DFT results

Formula; Space group; Case; Functional; Result; experiment
Ta₇Fe₄Si₂C₇; I4mm; -; DFT (r2SCAN); "density 11.93 g/cm³; energy above competing phases 63 meV/atom; cohesive energy 7.34 eV/atom; states at Fermi level 0.35 per eV per atom"; -
ordered Al₀.₅In₀.₅Sb; P4̄m2; -; LAK; volume 33.9 Å³/atom; -
cubic CaF₂; -; pressure: 8 GPa; PET-OMat-S (machine-learned potential); "mean lattice thermal conductivity at 300 K 15.23 W/(m K); mean lattice thermal conductivity at 300 K with a single isotope of each element 15.36 W/(m K)"; CaF2 (cubic, Fm-3m) at ambient pressure: thermal conductivity = 9.71 W/(m K) (single crystal, 309 K)
O3-NaScO₂; R3̄m; biaxially strained by +4.5% in the (0001) plane, cell otherwise fixed; DFT-PBEsol; static dielectric constant 25.6; -
ScGaN2; P3m1; +1.5% biaxial strain in the (0001) plane; DFT-PBEsol; "lattice constant a 3.409 Å; lattice constant c 5.115 Å; density 4.603 g/cm³; mean distance to the nearest neighbour 1.991 Å; shortest distance from Ga to its first shell of neighbours 1.946 Å; longest distance from Ga to its first shell of neighbours 2.030 Å"; -
ScAlN2; P4/nmm; -; DFT-PBEsol; "shear modulus (Hill average) 173.3 GPa; Young's modulus (Hill average) 413.1 GPa; elastic constant C11 453.6 GPa; elastic constant C12 57.96 GPa; elastic constant C13 139.9 GPa"; -
GdAuGe; P-6m2; -; DFT (r2SCAN); bulk modulus 95 GPa; -
B2 RuGa; Pm-3m; +2% biaxial strain in the (110) plane; DFT (r2SCAN); volume 13.8 Å³/atom; unstrained RuGa (Pm-3m): volume = 13.64 Å³/atom (diffraction)